r2SCAN run on Hf4InC2S (P-6m2) finished: E_form = -1.16 eV per atom
PBEsol run on Cs2AgInCl6 double perovskite (Fm-3m) finished: crystallographic density Dx = 4.162 g/cc, mean NN distance = 2.773 Å, length of lattice vector a = 10.38 Å, average distance between Cl and its 2 nearest neighbours = 2.596 Å [measured: a = 10.47 Å (cubic double perovskite (elpasolite), 300 K, powder XRD)]
r2SCAN run on Cs3GaPb4 (Cmc21) finished: average volume per atom = 48.6 Å³ per atom
PBE run on Li2Ce2Si3 (Cmcm) finished: E_form = -0.56 eV per atom
BLYP run on Nb2CP (P63/mmc) finished: DOS near EF (about ±0.2 eV) = 0.356 states/eV per atom
HSE06 run on Cs3ScF6 (R-3c) finished: computed minimum direct energy gap = 8.22 eV
r2SCAN run on YNbGe (P4/nmm) finished: E_form = -0.76 eV per atom
PBEsol run on Bi4NO4Br (C2/m) finished: effective mass of electrons = 0.26 m0